Calculations on Sr₂Pt₄ZnSn₃ (space group P4̄m2) with DFT-r2SCAN yield a Pt 5d PDOS per atom integrated over occupied states of 9.2, an E_F-referenced center of mass of the occupied Pt 5d partial DOS of -3.32 eV, a Zn 3d PDOS per atom integrated over occupied states of 10, an E_F-referenced center of mass of the occupied Zn 3d partial DOS of -7.28 eV, a Sn 5s PDOS per atom integrated over occupied states of 1.5 and an E_F-referenced center of mass of the occupied Sn 5s partial DOS of -7.85 eV. With r2SCAN+rVV10, we obtain for NaTl₂SbS₄ (space group Pmn2₁) a ΔE_hull of 64 meV per atom, an E_coh of 3.13 eV atom⁻¹, a crystal density of 4.72 g/cc and a spin-orbit-corrected formation energy per atom of -0.471 eV atom⁻¹. With DFT-HSE06, we obtain for a vacant N site in C₄H₆N₈S₂ (space group P2₁/c) (remark: further charges may be stable) an acceptor level (0/-1) above E_v of 4.09 eV and an acceptor level (0/-1) below E_c of 0.47 eV. With r2SCAN+rVV10, we obtain for Ba4Se2IBr (space group P2/m) a formation energy per atom of -2.1 eV atom⁻¹. Calculations on ZrNbAl₄ (space group F4̄3m) (+0.5% isotropic strain within the (001) plane) with MS0 yield a theoretical bandgap of 0.0 eV. Calculations on YPtAsO (space group P4/nmm) with DFT-r2SCAN yield a free-carrier plasma energy without interband screening of 4.08 eV, a minimum unscreened plasma energy over polarizations of 0.75 eV, an energy of the lowest-lying plasmon of 1.86 eV, a width of the transparency window above the plasmon of 0.04 eV, an opaque-surface solar absorptance α_sol of 53 % and a T_vis of a 10 nm film of 77 %. With r2SCAN+rVV10, we obtain for WTe2 on PtTeS (remark: unreliable, as it has next to no gap) an interlayer binding energy per unit area of 17.4 meV/Å^2, an interfacial distance of 3.46 Å and an interface dipole of -0.539 eV. With r2SCAN+rVV10, we obtain for a neutral vacant Ta site in TaRhCoZn (space group I4̄m2) (32-site supercell) an electronic density of states near the Fermi level (within about 0.4 eV) of 0.493 states/eV per atom. With r2SCANh+SOC, we obtain for B1 PbSe (external pressure of 2 GPa) a theoretical smallest direct gap of 0.160 eV. When PbSe (rocksalt, Fm-3m) at ambient pressure is measured, the smallest direct gap is 0.29 eV (300 K). Calculations on Sn5GeSi4C2 (space group Cm) (+2% biaxial strain in the (001) plane, other dimensions held) with DFT-r2SCAN (remark: without LO-TO splitting) yield a highest Γ-point phonon frequency of 755 cm⁻¹. Calculations on p-type carriers in Bi₆HfO₈(PO₄)₂ (space group C2) with r2SCAN + spin-orbit coupling yield a peak thermoelectric power factor per relaxation time at room temperature of 11 ×10¹⁰ W/(m K² s), a peak thermoelectric power factor per relaxation time at 600 K of 14 ×10¹⁰ W/(m K² s) and a peak thermoelectric power factor per relaxation time at 900 K of 16 ×10¹⁰ W/(m K² s). With HSE06@PBE, we obtain for GaAl3B2N6 (space group P3m1) (at 10 GPa) a theoretical smallest direct gap of 5.339 eV. Calculations on the Cu₂CdSnTe₄(101)/Sn₂S₃(101) interface with r2SCAN+rVV10 yield a work of separation (WoS) of 0.268 J/m^2, a minimum distance across the interface d_min of 2.68 Å and an interface dipole of 0.440 eV. With DFT-r2SCAN, we obtain for GaSi64 (space group P-43m) an elastic stiffness C11 of 152 GPa, an elastic stiffness C12 of 67.2 GPa and an elastic stiffness C44 of 66.0 GPa. With r2SCAN+rVV10, we obtain for CsRb₂SrCl₅ (space group Immm) a Cs 5p PDOS per atom integrated over occupied states of 6.0, an occupied Cs 5p band center relative to the valence band maximum of -6.54 eV, a Rb 4p PDOS per atom integrated over occupied states of 6.0, an occupied Rb 4p band center relative to the valence band maximum of -8.65 eV, a Cl 3p PDOS per atom integrated over occupied states of 5.8 and an occupied Cl 3p band center relative to the valence band maximum of -0.85 eV. Calculations on BiSb₂Te (space group R3m) with G₀W₀@r2SCAN yield a hot-electron lifetime at 2 eV (G0W0) of 6.8 fs, an electron λ_inel (2 eV, G₀W₀) of 8.5 nm, an electron λ_inel (5 eV, G₀W₀) of 2.4 nm, a quasihole lifetime at 2 eV from one-shot GW of 8.8 fs and a G0W0 hole inelastic mean free path at 2 eV of 10.6 nm. With r2SCAN+U+rVV10 shifted to the HSE06 gap, we obtain for Cs₄Mn₃Cl₁₀ (space group I4/mmm) a lowest photon energy with direct absorption coefficient α_dir ≥ 1 μm⁻¹ of 5.68 eV, a theoretical E_onset − E_g of 0.31 eV, a lowest photon energy with direct absorption coefficient α_dir ≥ 10 μm⁻¹ of 5.78 eV, a coefficient of direct absorption for 589 nm light of 0.00 per μm and an ideal solar cell efficiency for a 0.5 μm thick absorber with direct absorption only of 0.0 %. Calculations on a defect pair of interstitial O and O-site Cl in monoclinic ZrO₂ (space group P2₁/c) with DFT-r2SCAN (remark: Cl_O–O_i(+5) has rearranged away from the named sites; the host may rearrange around Cl_O–O_i(+5); Cl_O–O_i(+5) may not be converged; Cl_O–O_i(+3) has rearranged away from the named sites) yield a transition level (+5/+3) above E_v of -0.46 eV. Calculations on Lu₂OSeF₂ (space group R3̄m) (+2% isotropic strain within the (112̄0) plane) with DFT-PBEsol yield a lowest zone-center optical phonon frequency (negative if imaginary) of 47.28 cm⁻¹, a ⟨ε_∞⟩ of 5.108 and a static refractive index n(0) averaged over directions of 2.260. With r2SCAN+rVV10, we obtain for amorphous Hf82Al18 oxide (remark: a learned potential made the glass) a Cahill-Pohl minimum thermal conductivity at room temperature of 0.97 W/m-K, a Cahill–Pohl κ_min in the high-temperature limit of 1.1 W/m-K, a longitudinal wave velocity of 5.05 km/s and a transverse sound velocity of 2.61 km/s. With DFT-r2SCAN, we obtain for Pd8PtSb2 (space group C2/m) a real part of the relative permittivity at 633 nm of -7.2 and an imaginary part of the dielectric constant at a wavelength of 633 nm of 19. With r2SCAN+rVV10, we obtain for BaSrMgSb₂ (space group Cmc2₁) a vibrational contribution to the free energy at 50 K of 21 meV per atom, a vibrational contribution to the free energy at 100 K of 14 meV per atom, a vibrational contribution to the free energy at 200 K of -13 meV per atom, a vibrational contribution to the free energy at 298 K of -52 meV per atom, a vibrational contribution to the free energy at 600 K of -216 meV per atom and a vibrational contribution to the free energy at 1000 K of -492 meV per atom. With r2SCAN with HSE06 band edges, we obtain for a Si-on-Mg antisite defect in CaMg₃SiN₄ (space group I4₁/a) (16f site at (0.03, 0.09, 0.56), most favorable growth conditions for the defect) (remark: further charges may be stable) a ΔE_f(q = +2) with the Fermi energy at the VBM of -3.45 eV, a ΔE_f(q = +1) with the Fermi energy at the VBM of -0.25 eV and a ΔE_f(q = 0) with the Fermi energy at the VBM of 3.24 eV. Calculations on p-type carriers in CuGaTeSe (space group R3m) with r2SCAN + spin-orbit coupling (remark: The undoped crystal's own electrons and holes change the coefficient by 10 μV/K or more up to 10²⁰ per cm³ at 300 K, up to 10²¹ at 600 K and up to 10²¹ at 900 K, and the second set's often at heavier doping and lower temperature too. Those values, of which some even have their sign reversed, hang on the overlap, and on giving electrons and holes the same relaxation time. r2SCAN can close a real gap. HSE06 gives these bands no gap) yield a Seebeck coefficient (1e+18 cm⁻³ doping, 600 K) of -59 μV/K, a Seebeck coefficient (1e+19 cm⁻³ doping, 600 K) of -59 μV/K, a Seebeck coefficient (1e+20 cm⁻³ doping, 600 K) of -53 μV/K and a Seebeck coefficient (1e+21 cm⁻³ doping, 600 K) of 20 μV/K. Calculations on Gd₃N₂S (space group P3̄m1) with DFT-r2SCAN yield a spectral reflectance R(λ) at 450 nm of 22 %, a spectral reflectance R(λ) at 550 nm of 14 %, a spectral reflectance R(λ) at 633 nm of 12 % and a spectral reflectance R(λ) at 650 nm of 13 %. Calculations on N on O's site in AlTaO4 (space group Pbcn) (site 8d at 0.23 0.19 0.08, in the growth that favours it most) with r2SCAN with HSE06 band edges yield a ΔE_f(q = +3) with the Fermi energy at the VBM of -1.53 eV, a ΔE_f(q = +2) with the Fermi energy at the VBM of -0.50 eV, a ΔE_f(q = 0) with the Fermi energy at the VBM of 2.34 eV and a ΔE_f(q = -1) with the Fermi energy at the VBM of 4.53 eV. With DFT-r2SCAN, we obtain for andalusite (Al₂SiO₅) a main Raman peak position of 917 cm⁻¹, a percentage of the total Raman spectral area in the strongest line of 23, a scattering efficiency of the strongest Raman-active phonon of 8.0 ×10⁻⁹ per cm per sr, a total Raman scattering efficiency of 34 ×10⁻⁹ per cm per sr and an average electronic permittivity ε_el of 2.66. Calculations on PbTe (space group Pm3̄m) with r2SCAN+rVV10 yield an imaginary part of the interband dielectric function at 3 eV of 15 and an imaginary part of the interband dielectric function at 5 eV of 3.9. Calculations on YAgAuZn (space group F4̄3m) with DFT-r2SCAN yield a density of states at the Fermi level with spin-orbit coupling of 0.51 per eV per atom. With DFT-r2SCAN, we obtain for YMgIr₂Zn₂ (space group Imm2) an atomic volume of 17 Å^3/atom. Calculations on 15R-SiC (external pressure of 10 GPa) with PET-OMat-S (machine-learned potential) yield an atomic volume of 10 Å^3/atom. Experiment gives SiC (P3m1) at ambient pressure a volume of 10.33 Å³/atom (diffraction). Calculations on electron transport in spinel Sn₃N₄ (space group Fd3̄m) with HSE06 + spin-orbit coupling yield a Seebeck coefficient (1e+18 cm⁻³ doping, 900 K) of -386 μV/K, a Seebeck coefficient (1e+19 cm⁻³ doping, 900 K) of -198 μV/K and a Seebeck coefficient (1e+20 cm⁻³ doping, 900 K) of -66 μV/K.